Computed values

PBE0@PBE run on yttrium lutetium tantalum oxide YLuTa2O8 in C2, F atom occupying an O lattice site (site 4 of 4), 12.5% F finished: calculated widest band gap in the vicinity of the Fermi level = 4.371 eV, calculated ε(lowest unoccupied) − ε(highest occupied) = 2.035 eV, total spin moment per cell = 1 μB, highest spin moment of any atom = 0.504 μB
DD-r²SCANH run on 2H-copper aluminum dioxide finished: calculated widest band gap in the vicinity of the Fermi level = 3.965 eV, calculated ε(lowest unoccupied) − ε(highest occupied) = 3.965 eV
r²SCAN+rVV10 run on Mg2SnGeN4 in Pmn21 finished: calculated widest band gap in the vicinity of the Fermi level = 1.943 eV, calculated ε(lowest unoccupied) − ε(highest occupied) = 1.943 eV
evGW0@r²SCAN run on Zn2NI in Pnma, Br atom occupying an I lattice site, 1 in 8 finished: calculated widest band gap in the vicinity of the Fermi level = 3.297 eV, calculated ε(lowest unoccupied) − ε(highest occupied) = 3.297 eV
HSEsol run on rubidium strontium tin selenide Rb2SrSn2Se4 in C2/m finished: calculated widest band gap in the vicinity of the Fermi level = 1.135 eV, calculated ε(lowest unoccupied) − ε(highest occupied) = 1.135 eV
HSE06 run on Ga4PAs2Sb in Amm2, neutral antisite As on the P sublattice, 32-atom cell finished: calculated widest band gap in the vicinity of the Fermi level = 0.567 eV, calculated ε(lowest unoccupied) − ε(highest occupied) = 0.567 eV
B3PW91 run on TlCu2InCl6 in R-3, neutral He interstitial, 40-atom cell finished: calculated widest band gap in the vicinity of the Fermi level = 3.052 eV, calculated ε(lowest unoccupied) − ε(highest occupied) = 3.052 eV
HSE06 run on CdZn2O3 in Pm, N substituting for O (site 4 of 6), 16.7% N finished: calculated widest band gap in the vicinity of the Fermi level = 0.234 eV, calculated ε(lowest unoccupied) − ε(highest occupied) = 0.000 eV
r²SCAN+D4 run on Cd5Se3Te2 in Cm, P atom occupying a Te lattice site (site 1 of 2), 1 in 6 (remark: doubtful) finished: calculated widest band gap in the vicinity of the Fermi level = 0.452 eV [lab value: CdSe0.6Te0.4 (hexagonal, P63mc): band gap = 1.55 eV (film, optical absorption)]
r²SCAN run on Ga4P3As in Cmc2_1, Ge atom occupying an As lattice site, 1 in 4 finished: calculated widest band gap in the vicinity of the Fermi level = 1.237 eV, calculated ε(lowest unoccupied) − ε(highest occupied) = 0.000 eV [lab value: GaP0.75As0.25 (alloy, F-43m): band gap = 2.12 eV (300 K, indirect, single-crystal epitaxial film, optical measurement)]
HSE06 run on thortveitite-type Sc2Ge2O7 in C2/m, Hf substituting for Sc, 1 in 6 finished: calculated widest band gap in the vicinity of the Fermi level = 6.074 eV, calculated ε(lowest unoccupied) − ε(highest occupied) = 0.000 eV
HSE06 run on Hf2TiGeO8 in Pmmm, Nb atom occupying a Ti lattice site, 1 in 4 finished: calculated widest band gap in the vicinity of the Fermi level = 2.927 eV, total spin moment per cell = 1 μB, highest spin moment of any atom = 0.611 μB
HSE06 run on GeS2 (germanium disulphide) in Fdd2 finished: calculated widest band gap in the vicinity of the Fermi level = 3.535 eV, calculated ε(lowest unoccupied) − ε(highest occupied) = 3.535 eV [lab value: GeS2 (phase not stated): band gap = 3.4 eV]
HSE06 run on BaCa2MgSi2O8 in P-3 finished: calculated widest band gap in the vicinity of the Fermi level = 6.934 eV, calculated ε(lowest unoccupied) − ε(highest occupied) = 6.934 eV
HSE06 run on hafnium zirconium titanium oxide HfZr2TiO8 in C2/m finished: calculated widest band gap in the vicinity of the Fermi level = 4.155 eV, calculated ε(lowest unoccupied) − ε(highest occupied) = 4.155 eV
HSE06 run on potassium lead chromium oxide K2PbCr2O8 in R-3m, neutral antisite Pb on the Cr sublattice, 26-atom cell (remark: doubtful: the cell's symmetry or starting geometry may have kept it from a lower structure) finished: calculated widest band gap in the vicinity of the Fermi level = 1.798 eV, calculated ε(lowest unoccupied) − ε(highest occupied) = 0.000 eV
HSE06+D3(BJ) run on Ti3Sn12S15P2Se13 in Cm, close pair finished: calculated widest band gap in the vicinity of the Fermi level = 0.355 eV, calculated ε(lowest unoccupied) − ε(highest occupied) = 0.000 eV
DD-RSH-CAM run on Mg8Si8SeO23 in Pm (remark: doubtful: the cells may differ in a second way, such as a distortion that only some of them made, so their differences needn't come from the stated change) finished: calculated widest band gap in the vicinity of the Fermi level = 6.929 eV
r²SCAN+rVV10 run on Na2SnF6 (sodium hexafluorostannate(IV)) in P-31m, Pb atom occupying a Na lattice site, 1 in 6 finished: calculated widest band gap in the vicinity of the Fermi level = 4.612 eV, calculated ε(lowest unoccupied) − ε(highest occupied) = 0.000 eV
HSE12 run on In8P6AsSb in Pm finished: calculated widest band gap in the vicinity of the Fermi level = 0.721 eV, calculated ε(lowest unoccupied) − ε(highest occupied) = 0.721 eV
HSE06 run on ilmenite-type calcium metastannate finished: calculated widest band gap in the vicinity of the Fermi level = 4.805 eV, calculated ε(lowest unoccupied) − ε(highest occupied) = 4.805 eV [lab value: band gap = 4.4 eV (powder, optical absorption)]
GW (G0W0 from HSE06) run on wurtsalt ZnZrN2, Ge atom occupying a N lattice site (6-fold site), 1 in 18 (remark: doubtful) finished: calculated widest band gap in the vicinity of the Fermi level = 0.963 eV
DSH run on AgAlSe2O8 in C2/m finished: calculated widest band gap in the vicinity of the Fermi level = 6.182 eV, calculated ε(lowest unoccupied) − ε(highest occupied) = 6.182 eV
vdW-DF3-opt2 run on Ge8SSe7 in Pm, As substituting for Se (site 3 of 5), 1 in 14 finished: calculated widest band gap in the vicinity of the Fermi level = 0.616 eV, calculated ε(lowest unoccupied) − ε(highest occupied) = 0.000 eV